DFT results

Sr4Au5Ge2 (P2/m) | DFT-r2SCAN | bandgap calculated with spin–orbit coupling (SOC): 0.00 eV
TiMnGa2 (P4/mmm), double counting: fixed, bands: r2scan, kelvin: 600 | r2SCAN+DMFT at 600 K with a fixed double counting | resistivity change with the assumed scattering rate scaled by 0.1: 21 % | thermoelectric power factor S²σ of the paramagnetic phase at 600 K from DMFT: 0.0 μW/(cm K²) | κ$_{e}$ (DMFT, 600 K): 12.1 W/(m·K)
Rb$_{3}$VBr$_{7}$ (#8) | DFT-HSE06 | calculated band gap: 1.5 eV
Nb4Al (Fmmm), -1.5% uniaxial strain along [001] | DFT-r2SCAN | mean density of states in a window of roughly ±0.2 eV centred on E$_{F}$: 0.940 states/eV per atom | strain energy per atom: 2.441 meV/atom | axial stress under uniaxial loading (tensile positive): -2.507 GPa
NaCrSi$_{2}$O$_{6}$ (#15), (100) surface, outermost layer half a plane of NaCr, subsurface O | r2SCAN+U | energy of occupied surface states above the valence band maximum: 0.70 eV | onset of empty surface states below the bulk CB edge: 0.52 eV | direction-averaged surface stress (tensile positive): -3.1 N/m
F9KRb3Zn2 (P-3m1, #164) | DFT-r2SCAN | distance between the nearest zinc and fluorine atoms: 1.93 angstrom | distance between the nearest potassium and fluorine atoms: 2.46 angstrom | distance between the nearest rubidium and fluorine atoms: 2.92 angstrom
Ba2TlPCl2 (P-6m2), (11-20) surface, 8.9 Å film | DFT-r2SCAN | surface ionisation energy: 2.9 eV
YScO3 (Ibca), interstitial Sc | DD-RSH-CAM (remark: further charges may be stable) | (3+/2+) thermodynamic transition level above the valence band edge: 5.30 eV | (3+/2+) thermodynamic transition level below the conduction band edge: 1.65 eV | (2+/1+) thermodynamic transition level above the valence band edge: 5.57 eV | (2+/1+) thermodynamic transition level below the conduction band edge: 1.37 eV | (1+/1−) thermodynamic transition level above the valence band edge: 6.01 eV | (1+/1−) thermodynamic transition level below the conduction band edge: 0.93 eV
Ta$_{4}$Ir$_{5}$P$_{5}$ (#82), external pressure of 2 GPa | r2SCAN-L | calculated band gap: 1.0 eV
Ba$_{5}$In$_{4}$Po$_{4}$S$_{7}$ (#44) | r2SCAN+rVV10 | heat of formation: -1.5 eV/atom
Ag$_{2}$SO$_{4}$ (#227) | DFT-r2SCAN | energy above the convex hull: 43 meV/atom | cohesive energy: 3.81 eV/atom | ρ: 5.93 g cm⁻³; vs expt.: Ag2SO4 (α): density 5.45 g/cm³ (302.4 K)
hexagonal LaBr3 (P63/m) | r2SCAN+rVV10 | vibrational free energy at 50 K: 19 meV/atom | vibrational free energy at 100 K: 13 meV/atom | vibrational free energy at 200 K: -15 meV/atom | vibrational free energy at 298 K: -54 meV/atom | vibrational free energy at 600 K: -218 meV/atom | vibrational free energy at 1000 K: -496 meV/atom
Au2CuPS4 (I-4) | DFT-r2SCAN (remark: doubtful) | mean electronic dielectric constant ε$_{∞}$: 10.75 | mean long-wavelength refractive index: 3.279
Ba$_{12}$Al$_{14}$O$_{33}$ (#82) | the study of doping limits (r2SCAN, against HSE06's band edges) | p-type dopability limit above the valence band edge: 1.17 eV
Sr$_{2}$AgGa$_{3}$ (#69) | DFT-r2SCAN | reflectance trough wavelength: 430 nm | R at the reflectance dip: 28 %
FeRu$_{4}$Al$_{5}$ (#123) | DFT-r2SCAN | EFG V$_{zz}$ (Fe): 1.67 ×10²¹ V/m² | η$_{Q}$(Fe): 0.94
KNb13O33 (C2/m) | DFT-r2SCAN | EFG V$_{zz}$ (K): 4.40 ×10²¹ V/m² | η$_{Q}$(K): 0.06 | K NQCC (absolute value): 6.42 MHz | highest nuclear quadrupole resonance frequency of potassium: 3.21 MHz
hexagonal Nb$_{4}$AlC$_{3}$ (0001)/rhombohedral Bi$_{2}$Te$_{3}$ (0001) interface | r2SCAN+rVV10 (remark: this method failed a lab check: work of separation) | work of separation per unit area: 2.14 J m-2
NiSiO$_{3}$ (#148), -2.25% [0001] uniaxial strain, lateral dimensions fixed | DFT-r2SCAN (remark: without LO-TO splitting) | highest optical phonon frequency at Γ: 813 1/cm
K3TaTe2S2 (Fmm2) | r2SCAN+rVV10 shifted to the HSE06 gap | refractive index n$_{a}$ at 589 nm: 2.26 | refractive index at 589 nm for light polarized along b: 2.60 | refractive index for 589 nm light polarised parallel to the c-axis: 2.36
Sr2FeScO5 (Cmc21), at 600 K | r2SCAN+U | lattice thermal conductivity: 2.3 W/(m·K) | lattice thermal conductivity κ$_{l}$ in the absence of isotopic disorder: 2.3 W/(m·K) | lattice thermal conductivity at a grain size of 100 nm: 2.1 W/(m·K) | lattice thermal diffusivity: 0.80 mm²/s | C$_{V}$: 2.93 MJ/(m³ K) | heat-capacity-weighted phonon–phonon linewidth in per cent of frequency: 5.6
CoGa$_{3}$ (#136) | PET-OMat-S (machine-learned potential) | V/N: 16 Å3/atom; vs expt.: volume 15.64 Å³/atom (diffraction)
Y$_{3}$Pd (#62) | DFT-r2SCAN | magnetic moment on the palladium atom: 0.03 μ_B
LaRu2SiAs (I4mm), at 6 GPa | DFT-r2SCAN | relative volume change: -4.198 %